PET-OMat-S+D3(BJ) (machine-learned potential) predicts that metacinnabar (HgS) (-3.6% uniaxial deformation along [111], cell otherwise fixed) has an energy relative to the unstrained cell of 9.375 meV/atom and a uniaxial stress, positive in tension of -3.238 GPa.

r²SCAN gives InCu2BSe4 (I-4, #82) a volume of 20.6 Å³/atom.

r2SCAN shifted to the HSE06 gap predicts that RuRa3NaO6 (R-3c, #167) has a refractive index at long wavelengths of 2.14, an electronic permittivity of 4.58, a refractive index at 589 nm of 2.25, a birefringence at long wavelengths of 0.001, a birefringence at 589 nm of 0.001 and a Abbe number of 9.9.

r²SCAN gives SnRh6W (P4/mmm, #123) a states at the Fermi level per eV per atom of its element (W 5d) of 0.45, a states at the Fermi level per eV per atom of its element (Rh 4d) of 0.54, a states at the Fermi level per eV per atom of its element (Sn 5s) of 0.034 and a states at the Fermi level per eV per atom of its element (Sn 5p) of 0.15.

PET-OMat-S (machine-learned potential) predicts that InHf2C (R-3m, #166) (remark: without LO-TO splitting) has a highest zone-center phonon frequency of 597 cm-1.

HSE06 gives Fr2TlInBr6 (Fm-3m) a mean electron effective mass of 0.32 m_e.

r²SCAN predicts that PbU (I41/amd, #141) has a volume of 29.4 Å³/atom. Experiment gives PbU (I41/amd) a volume of 27.57 Å³/atom (diffraction).

r²SCAN predicts that PtPd4Mn (Cmmm, #65) has a permittivity at 633 nm (ε1) of -11 and a permittivity at 633 nm (ε2) of 21.

r²SCAN gives NaSi6 (Cmcm) a reflectance (450 nm) of 42 %, a reflectance (550 nm) of 33 %, a reflectance (633 nm) of 28 % and a reflectance (650 nm) of 28 %.

PBEsol gives AlTe (Fm-3m) (+1.5% uniaxial strain along [001]) a lowest optical phonon at the zone centre (negative if imaginary) of 115.5 cm⁻¹.

r2SCAN+rVV10 gives Nb3B4 (C2/m, #12) a density of states within about 0.4 eV of the Fermi level of 0.286 states/eV per atom.

r2SCAN+rVV10 gives HgIn2Te2Se2 (P1) a calculated least direct gap of 0.88 eV and a calculated band gap with spin-orbit coupling of 0.74 eV.

r²SCAN gives Mo on Ga2AsP(110) an interface energy of 1.17 J/m².

r2SCAN+U predicts that BiMnGaO5 (Pbam) has a formation energy of -1.83 eV/atom.

r2SCAN+rVV10 shifted to the HSE06 gap gives Sn4GeSe6 (Cc) a refractive index at long wavelengths of 3.31, an electronic permittivity of 11.0, a refractive index at 589 nm of 3.74, a birefringence at long wavelengths of 0.595, a birefringence at 589 nm of 0.494 and an onset of direct absorption at 1 per μm of 1.25 eV.

r²SCAN gives Ag4Sc2YSi4 (Immm, #71) a mean Bader basin volume (Y) of 16.4 Å³, a mean Bader basin volume (Sc) of 11.6 Å³, a mean Bader basin volume (Ag) of 19.5 Å³ and a mean Bader basin volume (Si) of 20.1 Å³.